{"compound": "AgCd2AlS4 (silver cadmium aluminum sulfide)", "space_group": "Pmn21", "method": "HSE06 hybrid DFT", "theoretical minimum direct band gap [eV]": 2.62}
{"compound": "Heusler Co2FeSi", "system": "[001], [110] shear strain component = +3.6%", "measured": "unstrained Co2FeSi (L2_1 full Heusler, Fm-3m): ordered moment 2.6 μB (for Fe, 300 K, XMCD at L2)", "method": "GGA-PBEsol", "average band velocity magnitude at E_F [10⁵ m/s]": 2.063, "spin polarization around the Fermi energy [%]": -70.33, "highest spin moment of any atom [Bohr magnetons]": 2.666, "strain energy [meV/atom]": 6.395, "σ_shear [GPa]": 5.237}
{"compound": "Rb3Nd2PmS6", "space_group": "C2/m", "method": "r2SCAN+rVV10 shifted to the HSE06 gap", "remark": "4f levels left out", "absorption threshold for vertical transitions at α = 1 μm⁻¹ [eV]": 3.59, "theoretical energy difference ΔE (absorption onset minus band gap) [eV]": 0.46, "absorption threshold for vertical transitions at α = 10 μm⁻¹ [eV]": 3.69, "direct optical absorption coefficient α at λ = 589 nm [per μm]": 0.00, "ideal solar cell efficiency for a 0.5 μm thick absorber with direct absorption only [%]": 0.8}
{"compound": "La-Co-Ru compound La6CoRu2", "space_group": "P21/c", "method": "r2SCAN meta-GGA", "Ru 4d orbital occupancy per atom": 7.4, "band center ε_4d − E_F of occupied Ru states [eV]": -2.07}
{"compound": "AgSnO(PO4)", "space_group": "C2/c", "system": "Ag-on-Sn antisite defect (AgSn)", "method": "DD-RSH-CAM", "charge-state transition level (−3/−2) referenced to the VBM [eV]": 4.44, "charge-state transition level (−3/−2) under the CBM [eV]": 0.66}
{"compound": "Cd4TeSeS2", "space_group": "I-42m", "system": "Cd vacancy", "method": "HSE06 hybrid DFT", "remark": "further charges may be stable", "charge-state transition level (0/+2) referenced to the VBM [eV]": 0.53, "charge-state transition level (0/+2) under the CBM [eV]": 1.06, "charge-state transition level (−2/0) referenced to the VBM [eV]": 0.91, "charge-state transition level (−2/0) under the CBM [eV]": 0.68}
{"compound": "SrBiO3 (strontium bismuth oxide)", "space_group": "C2/c", "system": "Te atom occupying a Bi lattice site (TeBi) (site 2 of 2), substituted fraction x = 1/8", "method": "HSE06 hybrid DFT", "remark": "doubtful: it includes the strain energy of another functional's geometry", "energy of substitution [eV]": -1.01}
{"compound": "Ca-Pd-Sn compound Ca12Pd6Sn", "space_group": "Im-3", "method": "r2SCAN meta-GGA", "absolute value of eQV_zz/h at the palladium nucleus [MHz]": 88.9, "frequency of the uppermost Pd NQR line [MHz]": 25.3, "EFG V_zz (Sn) [×10²¹ V/m²]": 0.00}